First-principles data

According to r2SCAN+rVV10, CsScBr4 [C2/c] has a volume of 36.2 Å³ per atom. According to HSE06+D3, AgCNO [Cmcm] (at a pressure of 8 GPa) has a volume of 12.4 Å³ per atom. Experiment gives Ba3GaSe4Cl (Pnma) a volume of 30.33 Å³/atom (153 K, diffraction). At the r2SCAN+rVV10 level, Ba3GaSe4Cl [Pnma] shows a volume of 30.4 Å³ per atom. According to r2SCAN+rVV10, Cs7Zn12InSe16 [P1] has a volume of 27.8 Å³ per atom. According to rVV10, NbF4 [I4/mmm] (remark: doubtful: it relaxed to a cell whose proportions differ from the given one's by over 8%) has a volume of 13.4 Å³ per atom. According to GFN1-xTB (tight binding), Pb5STe2Se2 [Imm2] (+1.5% uniaxial strain along [010]) has a volume of 27.6 Å³ per atom. According to PET-OMat-S (machine-learned potential), RbHS (rubidium hydrosulfide) [P21/m] has a volume of 27.7 Å³ per atom. According to rMS-RPBEl, PPdSr [P-6m2] has a volume of 22.5 Å³ per atom. At the DFT-PBEsol level, MoO12W3 [I4mm] (uniaxial [100] strain of +1.2%) shows a volume of 14.0 Å³ per atom. At the DFT-PBEsol level, AsGa2In2PSb2 [P2] (superlattice with a 1 + 1 repeat) shows a volume of 27.6 Å³ per atom. According to r2SCAN+U+rVV10, I6PaV [P-31m] has a volume of 40.8 Å³ per atom. According to DFT-r2SCAN, In2La8Sn [Immm] has a volume of 33.9 Å³ per atom. According to r2SCAN+U, LiMn2Cl6 [P1] has a volume of 22.1 Å³ per atom. At the DFT-PBEsol level, In3AlAs2Sb2 [Pmm2] shows a volume of 29.9 Å³ per atom. According to DFT-PBEsol, O8Si3Sn [Immm] (uniaxial [100] strain of -1.5%) has a volume of 8.9 Å³ per atom. At the DFT-r2SCAN level, Zr3SnN2 [P63/mmc] shows a volume of 15.4 Å³ per atom.